1. W2HfTe4S2 [Pm, monoclinic]: r2SCAN density 7.80 g cm⁻³, cohesive energy of the solid 4.82 eV/atom, Fermi-level density of states 0.138 per eV per atom
2. fluorite CdF2 [Fm-3m], at 2.5 GPa: WC hole conductivity effective mass (directional harmonic mean) 2.748 mₑ
3. HgIBr (mercury(II) bromide iodide) [Cmc21, orthorhombic]: r2SCAN+rVV10 calculated Eg 2.3 eV [measured: HgIBr (alloy, Cmc21): band gap = 2.7 eV (approximate absorption edge from UV-vis diffuse reflectance)]
4. InGaAl2N4 [I-4], (100) surface, 6.8 Å film: PBE0@PBE surface ionization energy 6.0 eV
5. K3VO4 [I-42m]: HSE06 calculated minimum direct band gap 5.54 eV
6. γ′-gallium(II) selenide: r2SCAN+rVV10 mean atomic volume 25 A^3/atom [measured: GaSe (P63/mmc): volume = 24.24 Å³/atom (diffraction)]
7. Sc2Pd3Te3 [Imm2, orthorhombic]: r2SCAN+rVV10 E_form -1.0 eV/atom
8. Al6Fe6Nb [Immm, orthorhombic]: r2SCAN density 5.62 g cm⁻³, cohesive energy of the solid 4.58 eV/atom, Fermi-level density of states 0.589 per eV per atom